Simulation summary

Crystal  Space group  Case  Method  Remark  Result  measured
Cs₂CeI₆  Fm3̄m  (111)-oriented surface, 6.8 Å thick film  r²SCAN  doubtful: it includes the strain energy of another functional's geometry  specific surface energy 0.05 J/m²  -
CaS₂O₃·6H₂O  P1̄  conduction electrons  HSE06 + SOC  -  thermopower at 600 K for a doping level of 1e+18 cm⁻³ -563 uV/K; thermopower at 600 K for a doping level of 1e+19 cm⁻³ -367 uV/K; thermopower at 600 K for a doping level of 1e+20 cm⁻³ -186 uV/K; thermopower at 600 K for a doping level of 1e+21 cm⁻³ -64 uV/K  -
BaRh2Si2  P21/c  (010) surface, 13.3 Å film  HSE  -  vacuum work function 3.44 eV  -
SrZnIn3  I4mm  -  SevenNet-0 (machine-learned potential)  -  formation enthalpy -0.31 eV per atom  -
caesium nitrate  P3₁  -  r2SCANh  -  formation enthalpy -1.05 eV per atom  formation enthalpy = -506.1 kJ/mol (298.15 K, National Bureau of Standards evaluation of thermochemical measurements)
Mn3Pd12Sn  P4/mmm  -  r²SCAN  -  volume per atom 15.2 Å³/atom  -
stannite-type Cu₂CdGeTe₄  -  point defect V_Cd, optimal growth conditions for forming the defect  r2SCAN+rVV10 with HSE06 band edges  further charges may be stable  formation energy for E_F in the middle of the band gap 0.69 eV  -
double perovskite Ba₂MgMoO₆  -  -  LAK  doubtful  orientationally averaged effective hole mass (harmonic average) 1.808 m₀  -
ZnF₂(110) (P4₂/mnm)/AgAlTe₂(101) (I4̄2d) interface  -  -  r2SCAN+rVV10  -  work of separation per unit area 0.805 J/m²; shortest distance across the interface 1.77 Å; interface dipole -0.416 eV  -
Pr₄MgCo  F4̄3m  -  r²SCAN  metallic, and in good metals electrons carry most of the heat  Pugh ratio (K/G) 2.31; longitudinal wave velocity 3.15 km/s; shear sound velocity 1.65 km/s; Debye velocity 1.85 km/s; Debye temperature 178 K; minimum lattice thermal conductivity 0.38 W/m-K  -
LaCO  C2/m  holes in the valence band  r2SCAN + SOC  -  thermopower at 900 K for a doping level of 1e+18 cm⁻³ 795 uV/K; thermopower at 900 K for a doping level of 1e+19 cm⁻³ 597 uV/K; thermopower at 900 K for a doping level of 1e+20 cm⁻³ 399 uV/K; thermopower at 900 K for a doping level of 1e+21 cm⁻³ 205 uV/K  -
TiRhPdSn  I4̄m2  -  r²SCAN  -  volume per atom 16.0 Å³/atom  -
Zn3B7O13F  R3c  -  r²SCAN  -  energy above the convex hull 0.0 meV/atom; cohesive energy 5.98 eV per atom; mass density 3.79 g/cc  -
SiAsPo₃  R3̄  -  r2SCAN+rVV10  -  imaginary part of the interband dielectric function at 0.5 eV 5.0; imaginary part of the interband dielectric function at 0.75 eV 10; imaginary part of the interband dielectric function at 1 eV 18; imaginary part of the interband dielectric function at 1.25 eV 42; imaginary part of the interband dielectric function at 1.5 eV 37; imaginary part of the interband dielectric function at 2 eV 34  -
CeAcB₁₂  P4/mmm  -  r²SCAN  -  formation enthalpy -0.60 eV per atom  -
WC  P4/nmm  +1.5% biaxial strain in the (100) plane  GGA-PBEsol  -  D(E) averaged from about 0.2 eV below to about 0.2 eV above E_F 0.473 states/eV per atom; average electron speed at the Fermi level 7.212 10⁵ m/s; strain-induced change in total energy 7.987 meV/atom; average of the two in-plane principal stresses (tension taken as positive) 8.118 GPa  -
fluorite-type cobalt disilicide  -  helium diffusing interstitially  r²SCAN  -  3D migration barrier 3.20 eV  -
Sc₇Ir₂Se₂  Imm2  -  r²SCAN  -  imaginary part of the interband dielectric function at 3 eV 10; imaginary part of the interband dielectric function at 5 eV 8.0  -
Pa₂BrCl₈  C2/m  -  r2SCAN+rVV10  -  Pa magnetic moment 0.43 μ_B  -
Cu₆Ga₂Al  C2/m  -  r²SCAN  -  V_zz(Ga) 1.16 ×10²¹ V/m²; Ga-site field-gradient asymmetry parameter 0.02; Ga quadrupolar coupling constant C_Q (absolute value) 4.80 MHz; highest-frequency Ga NQR line 2.40 MHz; V_zz(Al) -0.49 ×10²¹ V/m²; Al-site field-gradient asymmetry parameter 0.00  -
KLi₂AsBr₆  R3̄  -  HSE  -  theoretical band-gap energy 3.95 eV  -
Rb4OBr2  I4/mmm  -  GW (G0W0 from r2SCAN)  -  theoretical smallest valence-to-conduction band separation at the same k-point 2.56 eV; renormalisation factor Z at the valence-band maximum 0.73; Z factor at the conduction band edge 0.86; bandgap calculated with spin–orbit coupling (SOC) 2.55 eV; theoretical smallest direct gap including spin–orbit coupling (SOC) 2.55 eV  -
CsFe2S3  Cmcm  S 2p core level, reference: 2H-TaS2, in space group 194  r²SCAN  -  BE relative to the VBM 161.01 eV; core-level binding energy shift 0.20 eV; initial-state CLS -0.20 eV; final-state screening contribution to the chemical shift 0.40 eV  -
monoclinic zirconium oxide  -  (Si_Zr–Si_Zr) defect complex  HSE  some electrons of Si_Zr–Si_Zr(-2) may be the host's own; a level of Si_Zr–Si_Zr may be missing  transition level ε(0/-2) measured from the VBM 4.65 eV; transition level ε(0/-2) measured down from the CBM 0.56 eV  -
Mo₂TaVC₂  Cm  -  PET-OMat-S (machine-learned potential)  -  formation enthalpy -0.30 eV per atom  -
ordered CdTe₀.₈₇₅Se₀.₁₂₅  F4̄3m  point defect F_Se  DD-RSH-CAM  -  transition level ε(+1/-1) measured from the VBM 1.49 eV; transition level ε(+1/-1) measured down from the CBM 0.30 eV  -
Nb₂Zn  P4/nmm  -  GGA-PBEsol  -  lowest optical phonon frequency at Γ (imaginary shown as negative) 63.02 cm^-1  -
Sc6TiRh5  Cmmm  -  r²SCAN  -  shortest Sc–Rh distance 2.74 Å; shortest Sc–Ti distance 2.86 Å  -
ordered Cd₀.₅Zn₀.₅Te₀.₅Se₀.₅  I2₁2₁2₁  -  r2SCAN+rVV10  -  m_e* 0.11 m₀  -
TbTiSi  P4/nmm  elements: metals  r²SCAN  -  lowest formation energy of an A_B + B_A antisite defect pair 1.96 eV  -
ilmenite-type zinc metatitanate  R3̄  point defect Fe_Zn, optimal growth conditions for forming the defect  r2SCAN with HSE06 band edges  further charges may be stable  defect formation energy at the valence band maximum (q = -2) 9.21 eV  -
Cu₃AsTe₄  Pm  -  HSE  -  theoretical band-gap energy 0.00 eV  -